Compound  Space group  Theory  Remark  Result  measured
non-crystalline Nb32Ni18W50  -  r²SCAN  a learned potential made the glass; some cells are partly ordered  harmonic heat capacity (100 K) 0.127 J/(g K); harmonic heat capacity (150 K) 0.156 J/(g K); harmonic heat capacity (200 K) 0.169 J/(g K); harmonic heat capacity (250 K) 0.175 J/(g K); harmonic heat capacity (300 K) 0.179 J/(g K); harmonic heat capacity (400 K) 0.183 J/(g K)  -
Bi2(SeO3)3  P21/c  r²SCAN  -  volume 15.6 Å³ per atom  volume 15.25 Å³/atom (293 K, diffraction)